HSE06 gives Li2MnF5 [C2/c, no. 15] a theoretical band gap of 4.22 eV.
r2SCAN and HSE06 predicts that BaMn2O4(O2)2 [Fddd] has a static dielectric constant of 11.3.
As measured, CaSO4 (Cmcm) has a highest zone-centre phonon of 1160 cm⁻¹ (Raman). PBEsol predicts that CaSO4 [I41/amd] (remark: without LO-TO splitting) has a highest zone-center phonon of 1103 cm⁻¹.
r2SCAN predicts that Ca2CdP2 [Cmc21, no. 36] (at 300 K) has a median free path (heat carriers) of 43 nm, a median speed (heat carriers) of 2.7 km/s and a median lifetime (heat carriers) of 15 ps.
r2SCAN gives SmNiP [P63/mmc, no. 194] a bulk modulus of 128 GPa.
r2SCAN gives ordered Ta0.25Nb0.75Co3 [Im-3m, no. 229] a formation energy of -0.03 eV per atom.
r2SCAN gives magnesium zirconate (MgZrO3) [R-3, no. 148] an electron mass (in the ab plane) of 2.8 m_e and an electron mass (along c) of 8.6 m_e.
N12 gives CaAl2SiSn [P3m1, no. 156] (on the lattice of SrAl2SiSn) a density of states within about 0.2 eV of the Fermi level of 0.257 states/eV per atom.
PBEsol predicts that the (110) face of Ta3Ru [Fm-3m, no. 225] (9.0 Å film) has a surface energy of 2.85 J/m².
HSE06 + spin-orbit coupling predicts that Ca3Te2S [P-3m1, no. 164] has a undoped Seebeck coefficient (900 K) of -280 μV/K.
r2SCAN+rVV10 predicts that AuZn (100) on top of In6WO12 (12-3-1) (remark: this method failed a lab check: work of separation) has a work of separation of 1.57 J/m².
r2SCAN predicts that LiLa2CuO2S2 [P-4m2, no. 115] (+1.6% biaxial strain in the (100) plane) has a volume of 17.5 Å³ per atom.
r2SCAN gives MgRh2Ga [P4/mmm, no. 123] a reflectance (450 nm) of 51 %, a reflectance (550 nm) of 50 %, a reflectance (633 nm) of 53 % and a reflectance (650 nm) of 53 %.
HSE06 predicts that Na3WN3 [Cc, no. 9] has a lattice thermal conductivity along a at 300 K by the Boltzmann equation in HSE06 of 1.46 W/(m K), a lattice thermal conductivity along b at 300 K by the Boltzmann equation in HSE06 of 1.12 W/(m K), a lattice thermal conductivity along c at 300 K by the Boltzmann equation in HSE06 of 1.53 W/(m K), a free path beyond which half of the heat is carried at 300 K by the Boltzmann equation in HSE06 of 16.2 nm, a mean lattice thermal conductivity with one isotope of each element at 300 K by the Boltzmann equation in HSE06 of 1.41 W/(m K) and a share of the heat-carrying phonons' scattering that is by four-phonon collisions at 300 K by the Boltzmann equation in HSE06 of 17.4 %.
PBEsol predicts that Co4IrPtPd2Si4 [I-42m, no. 121] has a density of states within about 0.4 eV of the Fermi level of 0.818 states/eV per atom and an energy of mixing from Co2PtPdSi2 and Co2IrPdSi2 in the P-4m2 structure of -0.617 meV/atom.
r2SCAN+U and HSE06 gives ScAlV2O6 [P1, no. 1] a static dielectric constant of 14.8.
r2SCAN predicts that Na2[B(OH)4]Cl [P4/nmm, no. 129] has a distance to the next valence band of 0.16 eV.
r2SCAN+rVV10 predicts that Cs2Co2PtSe4 [Fmmm, no. 69] has an electron density of states mass of 2.6 m_e, an effective density of conduction states at 300 K of 1.1e+20 per cm³, a distance to the next conduction band of its spin of 0.56 eV, a hole mass of 5.1 m_e, a hole density of states mass of 7.6 m_e and an effective density of valence states at 300 K of 5.3e+20 per cm³.
r2SCAN predicts that CaGe4O9 [C2, no. 5] has a theoretical band gap of 3.99 eV.
r2SCAN+rVV10 predicts that ordered Mg0.5Hg0.5Te [R3m, no. 160] has a density of 5.86 g/cm³, an energy above competing phases of 11 meV/atom and a cohesive energy of 2.48 eV/atom.
r2SCAN gives K2Np(BO3)2 [R-3m, no. 166] an energy above hull of 25 meV/atom, a cohesive energy of 6.00 eV/atom, a density of 4.64 g/cm³ and a formation energy with spin-orbit coupling of -2.776 eV/atom.
PET-OMat-S (machine-learned potential) predicts that Ir3Al3Si [R-3m, no. 166] (on the lattice of Co3Al3Si) has a bulk modulus of 426 GPa.
GW (G0W0@r2SCAN) gives potassium oxalate (K2C2O4) [Pbam, no. 55] a theoretical least direct gap of 6.69 eV, a quasiparticle weight at valence top of 0.81 and a quasiparticle weight at conduction bottom of 0.84.
r2SCAN gives SrSbAsO6 [P312, no. 149] (at 600 K) a frequency below which heat is carried (50%) of 79 cm-1 and a frequency below which heat is carried (90%) of 231 cm-1.
LDA predicts that ordered CrS1.5Se0.5 [P3m1, no. 156] (at 8 GPa) has a lowest optical phonon at the zone centre (negative if imaginary) of 60.55 cm⁻¹.
optB88-vdW gives TiW3S4Se4 [P3m1, no. 156] (remark: doubtful: it includes the strain energy of another functional's geometry) a formation energy of -0.86 eV per atom.
r2SCAN predicts that Ni5S4 [I-42m, no. 121] has a unscreened plasma energy of free electrons of 3.27 eV, a least unscreened plasma energy over polarisations of 3.00 eV, a lowest plasmon of 3.87 eV, a width of clear window above plasmon of 0.52 eV, a plasmonic quality −ε1/ε2 at 633 nm of 0.58 and a sunlight absorbed by an opaque piece of 34 %.
r2SCAN+U predicts that MnScO3 [P63cm] has a bulk modulus of 188 GPa.
r2SCAN + spin-orbit coupling predicts that Se2O3F2 [P-1, no. 2] has a valence spin splitting of 0.00 meV, a valence spin splitting coefficient α of 0.00 eV Å, a conduction spin splitting of 0.00 meV and a conduction spin splitting coefficient α of 0.00 eV Å.
r2SCAN+rVV10 gives Tl5Nb4Se8 [Pm, no. 6] a theoretical band gap of 0.00 eV.
HSE06 predicts that MgMnIr2 [R-3m] has a magnetic moment of 0.00 μB per atom.
MACE-MPA-0 (machine-learned potential) predicts that MoIr2Cu [I4/mmm] has a formation energy of -0.12 eV per atom.